CuInS2 (I-42d, 16 atoms per cell, 300 K, powder X-ray diffraction) by measurement -> unit-cell volume 340 Å³